First-principles data

formula	symmetry	case	measured	functional	remark	result
Co₇PdNi₂	P3m1, No. 156	-	-	EAM (force field)	-	compression modulus 178 GPa
Ir₂S₃	Pbcn, No. 60	NM calculation	Ir2S3 (Pbcn): formation enthalpy = -234 kJ/mol	r²SCAN+rVV10	-	ΔHf -0.52 eV per atom
Sr₂MgNi₂	Immm, No. 71	-	-	r²SCAN	-	bare plasma frequency ωpl 3.82 eV; root-mean-square Fermi velocity 4.99 ×10⁵ m/s; ρλ 17.8 ×10⁻¹⁶ Ω m²; lowest free-carrier plasma energy 3.11 eV; ωp,max 4.23 eV; ρλ along the most favorable axis 14.7 ×10⁻¹⁶ Ω m²
La₆FeTe₂	P6̄2m, No. 189	-	-	r²SCAN + spin-orbit coupling	-	orbital moment per Fe atom (M ∥ a) 0.043 μ_B
MgMnRh₁₄	P4/mmm, No. 123	-	-	r²SCAN	-	largest sphere-integrated spin magnetic moment 3.74 μ_B
InSbSe	Cm, No. 8	F dopant on a Se site, Wyckoff position 2a (0.89, 0, 0.22)	-	r²SCAN+rVV10 with HSE06 band edges	further charges may be stable	ZPL energy for hole capture by the -1 charge state 0.96 eV; reorganisation energy λ for hole capture by a centre of charge -1 0.32 eV; average phonon energy for hole capture in charge state -1 16 meV; lower bound on the electron–phonon coupling strength (Huang–Rhys S) for hole capture at defect charge -1 20.0; classical nonradiative hole-trapping barrier (defect charge -1 before capture) 0.31 eV; peak emission energy Eem for hole capture at charge -1 (if radiative) 0.64 eV
HgTe	P3₂21, No. 154	p-type conduction	-	r²SCAN + spin-orbit coupling	The undoped crystal's own electrons and holes change the coefficient by 10 μV/K or more up to 10¹⁸ per cm³ at 600 K and up to 10¹⁹ at 900 K, and the second set's often at heavier doping and lower temperature too. Those values, of which some even have their sign reversed, hang on the gap, and on giving electrons and holes the same relaxation time. r2SCAN usually makes a gap too narrow. HSE06 gives these bands a gap of 0.89 eV	(S²σ/τ)_max at room temperature 6.5 ×10¹⁰ W/(m K² s); (S²σ/τ)_max at T = 600 K 20 ×10¹⁰ W/(m K² s); (S²σ/τ)_max at T = 900 K 37 ×10¹⁰ W/(m K² s)
SrPdZn₂	R3m, No. 160	-	-	r²SCAN	-	theoretical energy gap 0.00 eV
alpha-Ta₂C	P3̄m1, No. 164	shear strain of +2.25% between the [11̄00] and [0001] directions	-	MS2	-	average vF 4.299 10⁵ m/s
β-AgCuPO₄	-	(001) surface plane, outermost layer Ag, subsurface O, from the bulk band edges	-	HSE	-	surface ionization potential 6.98 eV
CuAlSnSe₄	I4̄, No. 82	-	-	r²SCAN + spin-orbit coupling	The undoped crystal's own electrons and holes change the coefficient by 10 μV/K or more up to 10¹⁸ per cm³ at 900 K, and the second set's often at heavier doping and lower temperature too. Those values hang on the gap, and on giving electrons and holes the same relaxation time. r2SCAN usually makes a gap too narrow. HSE06 gives these bands a gap of 1.52 eV	intrinsic electrical conductivity divided by the relaxation time at 600 K 0.00082 ×10¹⁸ per Ω m s; intrinsic electrical conductivity divided by the relaxation time at 900 K 0.030 ×10¹⁸ per Ω m s
Na₂PaMoO₆	C2/m, No. 12	-	-	r²SCAN	-	Pa 6d electron count per atom (filled states) 1.7; centroid of the occupied Pa 6d PDOS (E_VBM = 0) -5.04 eV; Pa 5f electron count per atom (filled states) 1.5; centroid of the occupied Pa 5f PDOS (E_VBM = 0) -3.74 eV; Mo 4d electron count per atom (filled states) 3.5; centroid of the occupied Mo 4d PDOS (E_VBM = 0) -5.11 eV
Sr2LaRh	P4/nmm	-	-	r²SCAN	-	cohesive energy 3.59 eV per atom; mass density 4.35 g cm⁻³
YMo₃(BO₃)₄	R32, No. 155	-	-	r²SCAN+U	the magnetic order is undecided	maximum local magnetic moment 1.79 μ_B; net magnetization 0.00 T; E(lowest non-FM order) − E(FM) -2 meV per magnetic atom
USb₂	Pa3̄, No. 205	-	USb2 (P4/nmm): formation enthalpy = -176 kJ/mol (at 298 K, from a table of recommended values)	GGA-PBEsol	-	ΔHf 0.39 eV per atom
InWO₄Cl	C2/m, No. 12	-	-	HSE	-	theoretical energy gap 5.60 eV
Pt₃SnO₈	P2/m, No. 10	-	-	HSE	-	theoretical Eg^dir 2.71 eV
h-BN	P6₃/mmc, No. 194	pair made of a Mg dopant on a B site and a C dopant on a B site	-	r²SCAN	C_B–Mg_B(-2) has rearranged away from the named sites	metastable (−2/−1) defect level above the top of the valence band 4.22 eV
MoF₅	C2/m, No. 12	-	-	r²SCAN+U+rVV10	-	elastic tensor component C46 0.9 GPa
MnRh₂Te₂Se₂	C2/m, No. 12	at T = 600 K	-	r²SCAN	metallic, and in good metals electrons carry most of the heat; the lattice part leaves out scattering by electrons, so may be too high	lattice thermal conductivity κL of an individual 100 nm crystallite along the a axis 0.94 W/(m K); intragrain lattice thermal conductivity along b for a grain size of 100 nm 2.0 W/(m K); intragranular κ_lat along the c axis (grain size 100 nm) 1.5 W/(m K)
Cu₂Fe₂Ge₄O₁₃	P2₁/m, No. 11	-	-	r²SCAN+U	-	E above hull 35 meV per atom; mass density 4.87 g cm⁻³
Ta₄AuC₂P	P6̄m2, No. 187	-	-	r²SCAN	-	DOS at EF with SOC 0.36 per eV per atom
NbMoAgAl5	Pmm2	-	-	PET-OMAD-S (machine-learned potential)	-	ΔHf -0.27 eV per atom
P-3m1 PtTe2(0001) on Pmn21 Cu3AsS4(010)	-	-	-	r²SCAN+rVV10	-	shortest distance across the interface 2.75 Å; interface dipole -0.303 eV